Computed values

Bi₈Ca₈Se₃₂Y₇Zr in C2/m / DFT-r2SCAN / G: 28 GPa / Young's modulus of elasticity: 69 GPa
Li2CoW2O8 in P-1 / r2SCAN+U and HSE06 / ε_∞: 4.21 / ionic dielectric constant ε_ion: 9.77 / real part of the refractive index: 2.05 / birefringence δ: 0.113 / R (below E_g): 0.119 / electronic polarisability: 16.8 Å³ per formula unit
yttrium oxide fluoride in Fddd, positive charge carriers (holes) / HSE06 + spin-orbit coupling / thermopower S with 1e+18 carriers/cm³ at 900 K: 839 μV/K / thermopower S with 1e+19 carriers/cm³ at 900 K: 641 μV/K / thermopower S with 1e+20 carriers/cm³ at 900 K: 442 μV/K / thermopower S with 1e+21 carriers/cm³ at 900 K: 246 μV/K
HgTb in Pm3̄m, V_Hg×, in the mercury-rich limit / DFT-r2SCAN / formation energy without structural relaxation: 1.83 eV
AlBiO₄ in Cmmm, (010) facet, outermost layer O, subsurface BiAlO₂, from the bulk band edges / DFT-r2SCAN / surface EA: 7.63 eV
SSc₈Si₃Te₄ in R3̄m / DFT-r2SCAN / abs. cross section per particle volume (small sphere in water, 400–700 nm): 15 μm²/μm³ / abs. cross section per particle volume (small sphere in water, 700–1350 nm): 5.5 μm²/μm³
LaMg₅Pt₂ in Immm / DFT-r2SCAN / electronic DOS at the Fermi energy: 0.51 per eV per atom
C₆H₅NO₂ in P1̄ / r2SCAN+D3(BJ) / cell volume per atom: 9.2 Å^3/atom [experiment: volume = 9.91 Å³/atom (295 K, diffraction)]
HfS₂ (0001) [P3̄m1] covered by PbSe (100) [Fm3̄m] / r2SCAN+rVV10 with HSE06 band edges / E_v(PbSe) - E_v(HfS₂): 1.69 eV
BiCsKLaSe₄ in P2/m / LAK / enthalpy of formation: -1.45 eV atom⁻¹
As₄HgIn₄Se in R3m, Sn_In, 3a (0, 0, 0.4) / DFT-HSE06 / donor level (1+/0) above E_v: 0.30 eV / donor level (1+/0) below E_c: 0.00 eV
Mn2Co4SiGe in P4/nmm, 2 + 2 superlattice / DFT (LDA) / enthalpy of formation: -0.33 eV atom⁻¹